Computed values

Task: estimate the PET-OMat-S (machine-learned potential) result for Ni5Fe2V (I4/mmm) (remark: without LO-TO splitting).
Answer: highest phonon wavenumber at q = 0 (without LO–TO splitting) 294 1/cm

Task: estimate the r2SCAN result for Sm6Co2In (Immm).
Answer: elastic modulus c11 84.4 GPa, elastic modulus c12 30.0 GPa, elastic modulus c13 36.9 GPa, elastic modulus c22 76.3 GPa, elastic modulus c23 34.0 GPa and elastic modulus c33 67.1 GPa

Q: What does HSE06 give for ferroelectric lithium niobate (R3c)?
A: The calculated energy band gap is 5.03 eV.
When it is measured, the optical gap is 3.79 eV.

Task: estimate the r2SCAN+rVV10 result for a monoclinic HfO2(11-1)/cubic CdTe(100) stack.
Answer: ideal work of separation 0.472 J m⁻², minimum interfacial distance 2.36 angstrom and interface dipole Δ -0.499 eV

Task: estimate the r2SCAN result for plutonium(III) phosphate (P21/c).
Answer: vibrational Helmholtz energy A_vib at 50 K 84 meV/atom, vibrational Helmholtz energy A_vib at 100 K 83 meV/atom, vibrational Helmholtz energy A_vib at 200 K 73 meV/atom, vibrational Helmholtz energy A_vib at 298 K 56 meV/atom, vibrational Helmholtz energy A_vib at 600 K -27 meV/atom and vibrational Helmholtz energy A_vib at 1000 K -188 meV/atom

Q: What does r2SCAN+rVV10 give for a tetragonal Sr4As2O(001)/trigonal GeO2(10-11) stack?
A: The minimum interfacial distance is 2.31 angstrom.

Task: estimate the r2SCAN+D4 result for the (0001) surface of Ge4Sb2Te7 (R-3m).
Answer: surface energy 0.13 J m⁻²

Task: estimate the r2SCAN result for Zn4PdTi3 (Pmmn).
Answer: net magnetization 0.00 μB per atom

Task: estimate the r2SCAN result for Au2Ag2PtPd2 (C2/m).
Answer: electric field gradient Vzz at Pd 1.34 ×10²¹ V/m², Pd quadrupolar coupling constant CQ (absolute value) 21.3 MHz, highest nuclear quadrupole resonance frequency of palladium 6.30 MHz, electric field gradient Vzz at Ag 1.60 ×10²¹ V/m² and asymmetry parameter η of the Ag EFG tensor 0.52

Q: What does r2SCAN give for Zn3AuBa (I4mm)?
A: The optical dielectric constant (real part, 633 nm) is -11 and the ε2 at 633 nm is 20.

Task: estimate the r2SCAN result for AuAgRh2Ba4N2 (P4/mmm) (P4/mmm configuration, 0% heteroatomic pairs).
Answer: volume per atom 25.1 Å³/atom

Q: What does r2SCAN give for Zn3NiSr (Cmcm)?
A: The unscreened plasma energy of the conduction electrons is 3.97 eV, the smallest principal Drude plasma energy ħω_p is 3.33 eV, the lowest plasmon energy ħω_pl is 12.29 eV, the plasmonic FOM (−Re ε/Im ε) at 633 nm is 0.29, the percentage of solar radiation absorbed by an opaque slab is 37 % and the luminous transmittance of a 10 nm thick film is 27 %.

Task: estimate the r2SCAN result for niobium iron antimonide half-Heusler.
Answer: highest linear electro-optical (Pockels) coefficient 2.41 pm/V, largest EO figure of merit n³r 249 pm/V, highest n³r normalized by the relative permittivity in the field direction 6.10 pm/V and refractive index 4.695

Task: estimate the r2SCAN result for MoCoKS3 (P21/m).
Answer: conduction-band effective mass 3.30 m₀

Task: estimate the r2SCAN+rVV10 result for Rb3N2F9 (P321).
Answer: energy above hull (E_hull) 109 meV/atom, cohesive energy Ec 2.90 eV per atom and density 2.64 g cm⁻³

Task: estimate the r2SCAN result for SrLa2ZrO6 (R3) (at 300 K).
Answer: cutoff frequency for 50% of the phonon heat transport in 100 nm grains 57 1/cm and cutoff frequency for 90% of the phonon heat transport in 100 nm grains 156 1/cm

Q: What does r2SCAN give for perovskite RhPrO3 (temp. 300 K)?
A: The lattice contribution to the thermal conductivity parallel to a is 7.7 W/m-K, the lattice thermal conductivity along [010] is 6.8 W/m-K and the κL,c is 7.3 W/m-K.

Q: What does r2SCAN give for Mn2NpSi2 (I4/mmm)?
A: The 400–700 nm absorption cross section per volume of a sphere in water in the small-particle limit is 15 μm²/μm³ and the 700–1350 nm absorption cross section per volume of a sphere in water in the small-particle limit is 4.6 μm²/μm³.

Q: What does r2SCAN+rVV10 with HSE06 band edges give for fcc Ni(111) on top of rhombohedral Ga2O3(0001) (remark: this method failed a lab check: a barrier's change between two metals on one substrate)?
A: The n-type Schottky barrier is 1.62 eV and the p-type Schottky barrier is 3.01 eV.
Experiment gives Ni on Ga2O3 (β) a Schottky barrier for electrons of 1.35 eV (film, (001) face, I-V thermionic emission fit).

Task: estimate the MACE-MPA-0 (machine-learned potential) result for InMg2CaO (P4/mmm).
Answer: ΔHf -1.16 eV per atom

Q: What does r2SCAN give for Y3Ni (Pnma)?
A: The plasma frequency is 1.57 eV, the square root of the mean-square Fermi velocity is 1.60 ×10⁵ m/s, the resistivity–mean free path product (ρλ) is 35.4 ×10⁻¹⁶ Ω m², the plasma frequency along the direction where it is lowest is 1.48 eV, the plasma frequency along the direction where it is highest is 1.67 eV and the ρλ product along the best axis is 31.1 ×10⁻¹⁶ Ω m².

Task: estimate the r2SCAN+rVV10 result for amorphous B46N27H27 (at.%, 2.744 g/cm3) (remark: a learned potential made the glass; the glass is under strong stress; this method failed its lab check; its conductivities tend to be low).
Answer: thermal conductivity at 600 K from Allen-Feldman theory 2.74 W/m-K

Task: estimate the r2SCAN result for ZrFeCo (Imma).
Answer: elongation of the Wulff shape 1.02, Wulff shape flatness 1, percentage of total facet area from the dominant form in the equilibrium morphology 29 %, average surface energy of the equilibrium crystal shape 2.32 J m⁻², formation energy at a particle size of 5 nm 0.048 eV per atom and sphericity Ψ of the equilibrium particle shape 0.98

Task: estimate the OFR2 result for β-brass (CuZn) (Pm-3m).
Answer: C33 148 GPa, C44 96.5 GPa and C66 96.5 GPa
In the lab, CuZn (Pm-3m) shows a C44 of 82.4 GPa (experiment).

Task: estimate the r2SCAN result for Zr2Sb (I4/mmm).
Answer: Zr 4d contribution to N(EF) in states per eV per Zr atom 0.80, Sb 5s contribution to N(EF) in states per eV per Sb atom 0.008 and Sb 5p contribution to N(EF) in states per eV per Sb atom 0.098

Q: What does r2SCAN give for La2ThRe2N6 (I4/mmm)?
A: The electric field gradient Vzz at La is -6.03 ×10²¹ V/m², the asymmetry parameter η of the La EFG tensor is 0.00, the La quadrupolar coupling constant CQ (absolute value) is 30.0 MHz, the highest nuclear quadrupole resonance frequency of lanthanum is 6.43 MHz, the electric field gradient Vzz at Th is 10.8 ×10²¹ V/m² and the asymmetry parameter η of the Th EFG tensor is 0.00.

Task: estimate the r2SCAN+U result for CoBa2Ge2O7 (P-421m).
Answer: pressure derivative of the highest mode frequency 9.2 cm-1/GPa, −∂ln ν/∂ln V for the topmost phonon mode 0.90, minimum mode Grüneisen parameter γ_min (ω ≥ 50 cm-1) 0.14 and bulk modulus 83 GPa

Task: estimate the HSE06 result for a (01-11)-oriented CsK2ScP2O8 surface (P-3m1) (outermost layer half a layer of CsO2, subsurface K, from the bulk band edges).
Answer: surface electron affinity 0.31 eV

Q: What does r2SCAN+rVV10 give for a fcc Ag(110)/chalcopyrite CuInTe2(110) stack, coincidence cell 2 (remark: this method failed a lab check: work of separation)?
A: The ideal work of separation is 1.08 J m⁻².

Task: estimate the r2SCAN result for SnZnCu4 (F-43m).
Answer: Cu 3d contribution to N(EF) in states per eV per Cu atom 0.078, Zn 3d contribution to N(EF) in states per eV per Zn atom 0.006, Sn 5s contribution to N(EF) in states per eV per Sn atom 0.024 and Sn 5p contribution to N(EF) in states per eV per Sn atom 0.38

Task: estimate the r2SCAN with HSE06's shift result for amorphous Ta56Nb44 oxide (remark: a learned potential made the glass).
Answer: calculated Tauc band gap 4.416 eV and refractive index at 633 nm 2.106

Q: What does r2SCAN+SOC give for Au6TiSc5 (Immm)?
A: The spin magnetization is 0.11 T.